formula & space group & case & theory & remark & result & measured \\
\hline
Zn$_{3}$Al$_{2}$S$_{6}$ & R3, no. 146 & hole transport & r2SCAN with spin–orbit coupling & - & Seebeck coefficient at 300 K (doping 1e+18 per cm³) 620 μV/K; Seebeck coefficient at 300 K (doping 1e+19 per cm³) 422 μV/K; Seebeck coefficient at 300 K (doping 1e+20 per cm³) 226 μV/K; Seebeck coefficient at 300 K (doping 1e+21 per cm³) 64 μV/K & - \\
C$_{9}$H$_{7}$Cl$_{2}$NO & P$\bar{1}$, no. 2 & - & r2SCAN+rVV10 & - & field gradient Vzz (O) 14.9 ×10²¹ V/m²; field gradient's asymmetry (O) 0.63; quadrupole coupling size (O) 9.19 MHz; highest NQR line (O) 2.59 MHz; field gradient Vzz (N) 2.48 ×10²¹ V/m²; field gradient's asymmetry (N) 0.09 & - \\
MoSe$_{2}$ & P$\bar{6}$m2, no. 187 & 1.5 GPa & GFN1-xTB (tight binding) & doubtful: it relaxed to a cell whose proportions differ from the given one's by over 8% & hole mass (harmonic mean over directions) 1.901 m_e & MoSe2 (P63/mmc): hole mass = 0.6 m_e (monolayer, 80 K, micro-ARPES) \\
Sc$_{2}$PdSi & Amm2, no. 38 & - & DFT-r2SCAN & - & interband ε2 (3 eV) 11; interband ε2 (5 eV) 9.0 & - \\